## Au1 C1 Sc1 Y2 in P4/mmm, No. 123
r2SCAN results
volume: 21 Å³/atom

## Ir1 Mn1 in P4/mmm, No. 123, +0.5% biaxial strain in the (001) plane
LDA results
volume: 12 Å³/atom
measured: unstrained Ir1 Mn1 (P4/mmm): volume = 13.53 Å³/atom (diffraction)